With r2SCAN+rVV10, we obtain for La6GeP2Te3 in C2/m an E$_{hull}$ of 2 meV per atom, a crystal binding energy relative to isolated atoms of 5.45 eV per atom, an electronic DOS g(E$_{F}$) of 0.40 per eV per atom, a γ$_{bare}$ of 11.2 mJ/(mol K²), a mass density of 6.00 g/cm^3 and a SOC-corrected formation energy of -1.776 eV per atom.
Calculations on Pd$_{2}$AlIn$_{3}$ in Pn-3m, #224 with PET-OMAD-S (machine-learned potential) yield a mean coefficient of linear thermal expansion at room temperature of 14.35 ppm/K, a Grüneisen constant γ at room temperature of 2.029, a constant-pressure heat capacity at room temperature of 147.90 J/(mol K) and an entropy at 298.15 K of 236.70 J/(mol K).
With r2SCAN meta-GGA, we obtain for Fe$_{4}$Al$_{13}$ in C2/m, #12 an E$_{hull}$ of 27 meV per atom, a crystal binding energy relative to isolated atoms of 4.04 eV per atom, an electronic DOS g(E$_{F}$) of 0.27 per eV per atom, a γ$_{bare}$ of 11.1 mJ/(mol K²) and a mass density of 3.99 g/cm^3. When Fe4Al13 (monoclinic, C2/m) is measured, the density is 3.8415 g/cm³ (single crystal, X-ray).
With r2SCAN meta-GGA, we obtain for Sc4AgIn3 in P4/mmm an E$_{hull}$ of 19 meV per atom, a crystal binding energy relative to isolated atoms of 3.75 eV per atom, an electronic DOS g(E$_{F}$) of 0.61 per eV per atom, a γ$_{bare}$ of 11.44 mJ/(mol K²) and a mass density of 6.03 g/cm^3.
Calculations on SrVO$_{3}$ in R-3m, #166 with PBEsol+DMFT yield a γ of 7.665 mJ/(mol K²). In the lab, SrVO3 (Pm-3m) shows a Sommerfeld coefficient of 8.2 mJ/(mol K²) (from about 0.5 to 20 K, by heat-pulse calorimetry, on a polycrystal).
Calculations on YAgAs$_{2}$ in I4/mmm, #139 with r2SCAN meta-GGA yield an E$_{hull}$ of 65 meV per atom, a crystal binding energy relative to isolated atoms of 4.03 eV per atom, an electronic DOS g(E$_{F}$) of 0.20 per eV per atom, a γ$_{bare}$ of 1.84 mJ/(mol K²) and a mass density of 7.00 g/cm^3.
Calculations on Sr$_{2}$Ir$_{4}$InGa$_{3}$ in P-4m2, #115 with r2SCAN meta-GGA yield an E$_{hull}$ of 57 meV per atom, a crystal binding energy relative to isolated atoms of 4.85 eV per atom, an electronic DOS g(E$_{F}$) of 0.38 per eV per atom, a γ$_{bare}$ of 8.9 mJ/(mol K²), a mass density of 10.65 g/cm^3 and a SOC-corrected formation energy of -0.532 eV per atom.
Calculations on MoNi$_{8}$ in I4/mmm, #139 with r2SCAN meta-GGA yield an E$_{hull}$ of 28 meV per atom, a crystal binding energy relative to isolated atoms of 4.76 eV per atom, an electronic DOS g(E$_{F}$) of 1.06 per eV per atom, a γ$_{bare}$ of 22.59 mJ/(mol K²) and a mass density of 9.55 g/cm^3.